{"formula": "cubic Mg4P6ON12", "sg": "I-43m", "xc": "DFT (r2SCAN)", "Raman shift of the strongest line [cm^-1]": 745, "area percentage of the strongest Raman peak": 49, "Raman efficiency dS/dΩ of the most intense line [×10⁻⁹ per cm per sr]": 79, "Raman scattering efficiency integrated over the whole spectrum [×10⁻⁹ per cm per sr]": 160, "isotropic average of the electronic dielectric tensor": 3.64}
{"formula": "CaBi2TeO8", "sg": "Cmmm", "xc": "DFT (r2SCAN)", "remark": "metallic, and in good metals electrons carry most of the heat", "Pugh's ductility index (B/G)": 2.34, "vl [km s⁻¹]": 5.53, "shear sound velocity [km s⁻¹]": 2.89, "Debye velocity [km s⁻¹]": 3.23, "Debye temperature (ΘD) [K]": 397, "theoretical minimum κL [W/mK]": 1.1}
{"formula": "monoclinic ZrS3 (zirconium trisulfide)", "sg": "P2_1/m", "case": "ultrathin sheet, 1 layer", "xc": "HSE06+D3", "cleavage energy [J m-2]": 0.26}
{"formula": "CBr2Te4", "sg": "Pna21", "xc": "r2SCAN+rVV10", "hole conductivity effective mass (directional harmonic mean) [m0]": 1.248}
{"formula": "monoclinic Sr3Zn2Bi4", "sg": "C2/m", "xc": "r2SCAN+rVV10", "total DOS at the Fermi energy calculated with SOC [per eV per atom]": 0.47}
{"formula": "rhombohedral Na2AgInBr6", "sg": "R3", "xc": "r2SCAN+rVV10 shifted to the HSE06 gap", "refractive index extrapolated to infinite wavelength": 1.95, "electronic contribution to the dielectric constant": 3.82, "n(589 nm)": 2.04, "birefringence in the long-wavelength limit": 0.013, "birefringence at a wavelength of 589 nm": 0.023, "direct absorption edge (α = 1 μm⁻¹) [eV]": 2.99}
{"formula": "GeAs4STe6", "sg": "P-3m1", "xc": "r2SCAN+rVV10", "minimum optical phonon frequency ω_min at the Γ point (imaginary modes negative) [cm^-1]": -47.03}
{"formula": "NiPtO2", "sg": "R-3m", "xc": "r2SCAN+U", "first-neighbor distance r(Pt–O) [Å]": 1.95, "first-neighbor distance r(Ni–O) [Å]": 1.97}
{"formula": "monoclinic WTi3Mo2C6 (110) surface", "sg": "C2/m", "case": "8.6 Å film", "xc": "DFT (r2SCAN)", "DOS within ~0.2 eV of EF [states/eV per atom]": 0.403}
{"formula": "Mg3Ir", "sg": "P63/mmc", "xc": "DFT (r2SCAN)", "Drude plasma frequency [eV]": 4.95, "root mean square (RMS) electron velocity on the Fermi surface [×10⁵ m/s]": 7.10, "ρ0λ product [×10⁻¹⁶ Ω m²]": 15.3, "minimum plasma energy ħω_p [eV]": 4.83, "ωp,max [eV]": 5.19, "figure of merit ρλ along the optimal transport axis [×10⁻¹⁶ Ω m²]": 13.4}
{"formula": "triclinic Bi2ZnCrO6", "sg": "P1", "xc": "r2SCAN+U", "45 component of the elastic stiffness tensor in Voigt notation [GPa]": -7.0, "46 component of the elastic stiffness tensor in Voigt notation [GPa]": 4.2, "56 component of the elastic stiffness tensor in Voigt notation [GPa]": -5.3}
{"formula": "tetragonal BaMgAg2Al", "sg": "I-4m2", "xc": "DFT (r2SCAN)", "heat of formation [eV per atom]": -0.21}
{"formula": "Li2O2", "sg": "P-6m2", "xc": "DFT (r2SCAN)", "rms displacement of Li along c at 298 K [Å]": 0.119, "root mean square atomic displacement (Li, ⊥ c, 298 K) [Å]": 0.112, "rms displacement of O along c at 298 K [Å]": 0.096, "root mean square atomic displacement (O, ⊥ c, 298 K) [Å]": 0.094}
{"formula": "trigonal Co7Pd4Ni3", "sg": "P3m1", "xc": "hybrid DFT (HSE06)", "DOS within ~0.4 eV of EF [states/eV per atom]": 0.329, "spin polarization P close to the Fermi level [%]": -25.73, "maximum local spin moment [μ_B]": 2.330}
{"formula": "Cr3Si-type Mo3Pt", "case": "Zn-on-Mo substitution (Zn_Mo), 1 in 24", "xc": "rev-vdW-DF2", "DOS within ~0.4 eV of EF [states/eV per atom]": 0.959}
{"formula": "Sb2Te3(0001) deposited on Sb2Te2Se(0001)", "xc": "r2SCAN+rVV10", "work of separation (WoS) [J m-2]": 0.33, "shortest film–substrate distance [Å]": 3.94, "interfacial dipole energy [eV]": 0.02}
{"formula": "orthorhombic CoAsS (cobalt arsenic sulfide)", "sg": "Pca2_1", "case": "at 300 K", "xc": "DFT (r2SCAN)", "median mean free path of heat-carrying phonons [nm]": 76, "median velocity of the phonons responsible for heat conduction [km s⁻¹]": 3.7, "median τ of heat-carrying phonons [ps]": 21}
{"formula": "tetragonal Sr2NiRuO6", "sg": "I4/m", "xc": "r2SCAN+U", "Ni quadrupolar coupling constant CQ (absolute value) [MHz]": 3.74, "position of the highest-frequency peak in the nickel NQR spectrum [MHz]": 1.87, "electric field gradient Vzz at Ru [×10²¹ V/m²]": -1.06, "ηQ(Ru)": 0.00, "Ru quadrupolar coupling constant CQ (absolute value) [MHz]": 11.8, "position of the highest-frequency peak in the ruthenium NQR spectrum [MHz]": 3.53}
{"formula": "MnAu3", "sg": "I4/mmm", "xc": "DFT (r2SCAN)", "shear modulus [GPa]": 30.4, "Young's modulus [GPa]": 85.1, "Poisson's ratio": 0.40, "theoretical density [g/cm3]": 15.8, "bulk modulus [GPa]": 139, "universal elastic anisotropy index": 1.0}
{"formula": "cubic cesium lead trifluoride", "xc": "DFT (r2SCAN)", "number of electrons in occupied 2p states per F atom": 5.7, "centroid of the occupied F 2p PDOS (E_VBM = 0) [eV]": -4.05}
{"formula": "tetragonal CaGaAlS4", "sg": "P4/nbm", "xc": "DFT (PBEsol)", "minimum optical phonon frequency ω_min at the Γ point (imaginary modes negative) [cm^-1]": 86.39, "one-third of the trace of the high-frequency dielectric tensor": 5.713, "directionally averaged long-wavelength refractive index": 2.390, "signed birefringence (nε − nω)": 0.225}
{"formula": "monoclinic Sc2Rh3Al9", "sg": "C2/c", "xc": "DFT (r2SCAN)", "theoretical density [g/cm3]": 4.82, "energy above the lowest-energy combination of other phases [meV/atom]": -65, "cohesive energy per atom [eV per atom]": 4.91, "total DOS at the Fermi energy [per eV per atom]": 0.34}
{"formula": "tetragonal W2Ga5", "sg": "P4/mbm", "xc": "DFT (r2SCAN)", "tungsten phonon band centre [cm^-1]": 136, "gallium phonon band centre [cm^-1]": 157}
{"formula": "monoclinic LaRuPbSi", "sg": "P2_1/m", "case": "+2% uniaxial strain along [010]", "xc": "hybrid DFT (HSE06)", "volume [Å3/atom]": 22.3}
{"formula": "tetragonal Ba2Ag4Bi3Sb", "sg": "P-4m2", "xc": "r2SCAN+rVV10", "⟨ε2^inter⟩ (800–2500 nm)": 14}
{"formula": "hübnerite (manganese(II) tungstate)", "xc": "hybrid DFT (HSE06)", "electronic contribution to the dielectric constant": 4.71, "refr. index": 2.17, "birefringence magnitude": 0.144, "electronic zero-frequency reflectivity R(0)": 0.136, "clamped-ion polarisability [Å³ per formula unit]": 9.19, "experiment": "electronic permittivity 5.48 (monoclinic wolframite-type, single crystal, along b, 10 K, polarized infrared reflectivity), refractive index 2.22 (huebnerite, at 589 nm), size of the birefringence 0.13 (hübnerite, single crystal, at 589 nm)"}
{"formula": "MgSeO4", "sg": "Cmcm", "case": "interstitial H, in equilibrium with the phases into which the crystal would decompose", "xc": "r2SCAN with HSE06 band edges", "E_f(q = +1, EF = E_VBM) [eV]": -1.44, "E_f(q = 0, EF = E_VBM) [eV]": 2.15, "E_f(q = -1, EF = E_VBM) [eV]": 6.05}
{"formula": "1L-α-In2Se3 (octahedral In down)/HfSiS interface", "xc": "r2SCAN+rVV10", "unrelaxed W_sep [J m-2]": 0.328, "interlayer spacing at the contact [Å]": 3.05, "contact work function [eV]": 4.715, "VL shift on addition of the two-dimensional layer [eV]": -0.793}
{"formula": "Tb8Rh5C12", "sg": "C2/m", "xc": "DFT (r2SCAN)", "11 component of the elastic stiffness tensor in Voigt notation [GPa]": 249, "12 component of the elastic stiffness tensor in Voigt notation [GPa]": 60.9, "13 component of the elastic stiffness tensor in Voigt notation [GPa]": 108, "22 component of the elastic stiffness tensor in Voigt notation [GPa]": 186, "23 component of the elastic stiffness tensor in Voigt notation [GPa]": 67.4, "33 component of the elastic stiffness tensor in Voigt notation [GPa]": 204}
{"formula": "rhombohedral SiAs2Te4", "sg": "R-3m", "xc": "HSE06 with spin–orbit coupling", "relaxation-time-normalized electrical conductivity of the undoped crystal at 300 K [×10¹⁸ per Ω m s]": 2.0, "relaxation-time-normalized electrical conductivity of the undoped crystal at 600 K [×10¹⁸ per Ω m s]": 8.5}
{"formula": "trigonal Ag4In3Sn3", "sg": "P3m1", "xc": "DFT (LDA)", "remark": "doubtful: it includes the strain energy of another functional's geometry", "heat of formation [eV per atom]": -0.01}
{"formula": "tetragonal Sc3AgGa2", "sg": "P4/mmm", "xc": "DFT (r2SCAN)", "N(EF) [per eV per atom]": 0.70}